First-principles data

DFT-r2SCAN run on triclinic Mn3F8 (P-1) finished: maximum local magnetic moment = 3.98 μB, magnetization = 1.03 T, energy gain of the FM state over the most stable alternative spin configuration = 3 meV per magnetic atom
DFT-PBE run on hexagonal BaUN2 (P6_3/mmc) finished: maximum local magnetic moment = 1.07 μB, magnetization = 0.27 T, unsigned degree of spin polarisation at E_F = 74 %, energy gain of the FM state over the most stable alternative spin configuration = 8 meV per magnetic atom
r²SCAN+U+rVV10 run on MnSbF8 (C2/m) (remark: the magnetic order is undecided) finished: maximum local magnetic moment = 3.19 μB, magnetization = 0.38 T, energy gain of the FM state over the most stable alternative spin configuration = -0.1 meV per magnetic atom
r²SCAN+rVV10 run on inverse spinel MgFe2O4 (Imma) finished: maximum local magnetic moment = 3.79 μB, magnetization = 0.00 T, energy gain of the FM state over the most stable alternative spin configuration = -324 meV per magnetic atom [observed: MgFe2O4 (spinel, Fd-3m): ordered moment = 3.89 μB (for Fe, Fe3+ on tetrahedral A site, 14 mol% Mg on A sites, neutron diffraction), saturation magnetisation = 0.14 T]
DFT-PBE run on tetragonal YCo2B2C (I4/mmm) finished: maximum local magnetic moment = 0.26 μB, magnetization = 0.00 T, unsigned degree of spin polarisation at E_F = 0.0 %, energy gain of the FM state over the most stable alternative spin configuration = -1 meV per magnetic atom
r²SCAN+rVV10 run on orthorhombic CsFeO2 (P2_12_12_1) finished: maximum local magnetic moment = 3.47 μB, magnetization = 0.00 T, energy gain of the FM state over the most stable alternative spin configuration = -499 meV per magnetic atom [observed: CsFeO2 (Pbca): ordered moment = 3.9 μB (for Fe, neutron powder diffraction)]
DFT-r2SCAN run on tetragonal TiCu2H (P4/nmm) finished: maximum local magnetic moment = 0.31 μB, magnetization = 0.16 T, unsigned degree of spin polarisation at E_F = 15 %, energy gain of the FM state over the most stable alternative spin configuration = 1 meV per magnetic atom
PBE+U run on rhombohedral CoGe(BO3)2 (R-3) (remark: the magnetic order is undecided) finished: maximum local magnetic moment = 2.63 μB, magnetization = 0.00 T, energy gain of the FM state over the most stable alternative spin configuration = 0.0 meV per magnetic atom
r²SCAN+U run on MnTcBr6 (R-3) finished: maximum local magnetic moment = 4.53 μB, magnetization = 0.11 T, energy gain of the FM state over the most stable alternative spin configuration = -43 meV per magnetic atom
DFT-r2SCAN run on monoclinic MgCoO2 (C2/m) finished: maximum local magnetic moment = 2.57 μB
DFT-r2SCAN run on Na3Co2S4 (Cm) finished: maximum local magnetic moment = 2.10 μB, magnetization = 0.00 T, unsigned degree of spin polarisation at E_F = 0.0 %, energy gain of the FM state over the most stable alternative spin configuration = -58 meV per magnetic atom
DFT-r2SCAN run on orthorhombic LiCrF3 (Cmmm) finished: maximum local magnetic moment = 3.54 μB, magnetization = 0.00 T